Simulation summary

Q: What does DFT-r2SCAN give for Hf3Zn3N (Fd-3m)?
A: The C$_p$(300 K) is 165.2 J/(mol K), the heat capacity per unit mass at 300 K is 0.221 J/(g K) and the C$_{el}$ is 2.8 J/(mol K).

Q: What does DFT-r2SCAN give for Ni$_3$Cu$_2$Ga$_8$ (Cmmm)?
A: The energy above hull (E$_{hull}$) is 47 meV atom⁻¹, the atomisation energy per atom is 3.66 eV atom⁻¹, the N(E$_F$) is 0.35 per eV per atom, the unenhanced Sommerfeld coefficient γ is 10.8 mJ/(mol K²) and the crystallographic density D$_x$ is 7.68 g/cm3.

Task: estimate the PBEsol+DMFT result for HfTiAl$_6$ (P-6m2).
Answer: electronic specific heat coefficient C$_{el}$/T 13.728 mJ/(mol K²)

Q: What does r2SCAN+rVV10 give for CaBi$_2$ (I4$_1$/amd)?
A: The energy above hull (E$_{hull}$) is 12 meV atom⁻¹, the atomisation energy per atom is 3.07 eV atom⁻¹, the N(E$_F$) is 0.29 per eV per atom, the unenhanced Sommerfeld coefficient γ is 2.07 mJ/(mol K²), the crystallographic density D$_x$ is 8.30 g/cm3 and the E$_{form}$ (SOC) is -0.625 eV atom⁻¹.
Experiment gives CaBi2 (Cmcm) a Sommerfeld coefficient of 4.11 mJ/(mol K²) (after taking off 0.5 for impurity phases, from 0.9 to 1.8 K, from the heat capacity, on a single crystal).